Simulation summary

Q: What does DFT (PBEsol) give for diamond cubic Si [Fd-3m] (at 8 GPa)?
A: The VRH shear modulus G is 62.51 GPa, the VRH-averaged elastic modulus E is 160.9 GPa, the C11 is 188.0 GPa, the C12 is 95.10 GPa and the C44 is 76.28 GPa.
Experimentally, Si (Fd-3m) at ambient pressure has a Young's modulus of 160 GPa (300 K, nominal value). Experimentally, Si (cubic, Fd-3m) at ambient pressure has a C11 of 166 GPa (single crystal, 298 K). Experimentally, Si (diamond cubic, Fd-3m) at ambient pressure has a shear modulus of 63.7 GPa (300 K, square root of c44(c11-c12)/2 from single-crystal constants). Experimentally, Si (diamond, Fd-3m) at ambient pressure has a C12 of 63.9 GPa (single crystal, pure) and a C44 of 79.6 GPa (single crystal, pure).

Q: What does DFT (PBEsol) give for cubic ZnTe [F-43m] (at 4.5 GPa) (remark: doubtful)?
A: The directionally averaged linear coefficient of thermal expansion (CTE) at room temperature is 3.615 10⁻⁶/K and the Grüneisen constant γ at room temperature is 0.502.
When ZnTe (cubic, F-43m) at ambient pressure is measured, the linear thermal expansion coefficient is 8.19 10⁻⁶/K (283 K). When ZnTe (zincblende, F-43m) at ambient pressure is measured, the Grüneisen parameter is 0.07 (low-temperature limit, from thermal expansion).

Q: What does r²SCAN+rVV10 give for monoclinic Cs3Li2Pb2Cl13 [C2]?
A: The density is 3.77 g cm⁻³ and the E_coh per atom is 3.08 eV per atom.

Task: estimate the hybrid DFT (HSE06) result for rhombohedral Al4C3 [R-3m] (+0.75% uniaxial strain along [0001]).
Answer: calculated bandgap 2.15 eV
Measurements on unstrained Al4C3 (R-3m) find a band gap of 2.3 eV (single crystal, optical absorption).

Q: What does DFT (r2SCAN) give for rhombohedral Ti3MoRe [R3m]?
A: The magnetic moment is 0.10 μB/atom.

Q: What does DFT (PBEsol) give for orthorhombic Na2InSn [Pmmm]?
A: The magnetic moment is 0.00 μB/atom.

Task: estimate the DFT (r2SCAN) result for akimotoite (MgSiO3) [R-3].
Answer: effective mass of electrons 0.41 m_0

Task: estimate the DFT (PBEsol) result for c-BN (+2% biaxial strain in the (001) plane).
Answer: calculated direct band gap 8.404 eV
When BN (hexagonal layered, P63/mmc) is measured, the smallest direct gap is 6.36 eV (film, 300 K, photocurrent excitation spectroscopy).

Task: estimate the hybrid DFT (HSE06) result for BiMoSbO6 [Pca21].
Answer: calculated bandgap 2.78 eV

Q: What does DFT (r2SCAN) give for hexagonal ZrCo3B2 [P6/mmm]?
A: The volume per atom is 10.1 Å³/atom.
As measured, it has a volume of 10.39 Å³/atom (diffraction).

Q: What does DFT (PBEsol) give for the (010) face of monoclinic Zr4CN3 [C2/m] (4.9 Å film)?
A: The specific surface energy is 3.18 J/m^2.

Task: estimate the r²SCAN with independent particles and HSE06's gap, where absorption reaches 1 per μm result for orthorhombic Cs2CdTiSe4 [Imm2].
Answer: photon energy at which the absorption coefficient reaches 1 μm⁻¹ 3.13 eV